With DFT-r2SCAN, we obtain for low-temperature 2H-barium manganite a calculated band gap of 2.8 eV.
In the lab, C10H9N3 (P-1) shows a = 8.008, b = 8.161, c = 8.197 Å (single crystal, 200 K, single-crystal X-ray diffraction, on the paper's own axes). With HSE06+D3, we obtain for triclinic C10H9N3 [P-1, no. 2] (at 1.5 GPa) a lattice constant a of 7.352 Å, a lattice constant b of 7.778 Å, a lattice constant c of 8.165 Å, a density of 1.429 g/cm³, a mean distance to the nearest neighbour of 1.149 Å and a shortest distance from N to its first shell of neighbours of 1.157 Å.
Calculations on BaCaSe2O6 [R-3] with r2SCAN+D3(BJ) yield a formation energy of -2.0 eV/atom.
Calculations on triclinic terbium metaborate [P1, no. 1] with DFT-r2SCAN yield a formation energy of -2.9 eV/atom.
With DFT (LDA), we obtain for monoclinic Cu2IrMn3Si6 [C2/m, no. 12] a calculated band gap of 0.0 eV.
With DFT-HSE06, we obtain for Ra2TiO4 [Pnma] a formation energy of -3.0 eV/atom.
With DFT-r2SCAN, we obtain for Co5Pt [P-62m] a permittivity at 633 nm (ε1) of -12 and a permittivity at 633 nm (ε2) of 38.
With DFT-r2SCAN, we obtain for rhombohedral As2Ga2O7Ra [R32, no. 155] an electrons per atom (filled shells, Ga 4s) of 0.5, a band centre from the valence band top (filled shells, Ga 4s) of -6.06 eV, an electrons per atom (filled shells, Ga 4p) of 0.8, a band centre from the valence band top (filled shells, Ga 4p) of -3.58 eV, an electrons per atom (filled shells, As 4s) of 1.3 and a band centre from the valence band top (filled shells, As 4s) of -6.53 eV.
With HSE06 with spin–orbit coupling, we obtain for conduction electrons in orthorhombic CuGaSeTe [I2_12_12_1, no. 24] a Seebeck coefficient at 900 K (doping 1e+18 per cm³) of -408 μV/K, a Seebeck coefficient at 900 K (doping 1e+19 per cm³) of -232 μV/K and a Seebeck coefficient at 900 K (doping 1e+20 per cm³) of -135 μV/K.
Calculations on pyrite platinum pernitride with r2SCAN+rVV10 yield a density of 13.33 g/cm³, an energy above competing phases of 299 meV/atom and a cohesive energy of 4.97 eV/atom.
Calculations on SrRh3Si7 [R-3c] with DFT-r2SCAN yield a permittivity at 633 nm (ε1) of 9.5 and a permittivity at 633 nm (ε2) of 16.
Experimentally, La2S3 (phase not stated) has a band gap of 3.0 eV. With AM05, we obtain for orthorhombic lanthanum sulfide [Pnma, no. 62] a calculated band gap of 0.9 eV.
With DFT-r2SCAN, we obtain for monoclinic Ga2GeSc8 [C2/m, no. 12] a net magnetic moment of 0.2 μB/atom.
With DFT-r2SCAN, we obtain for trigonal Cd4SeTe5Zn2 [P3m1, no. 156] (+3% biaxial strain parallel to (0001)) a lowest optical phonon at the zone centre (negative if imaginary) of 21.19 cm⁻¹.
Calculations on tetragonal tricadmium silicate [P4/nmm, no. 129] with DFT-r2SCAN yield an electronic permittivity by r2SCAN of 4.03.
Calculations on trigonal Al2La4N3 [P-3m1, no. 164] with DFT-PBEsol yield a bulk modulus of 79 GPa.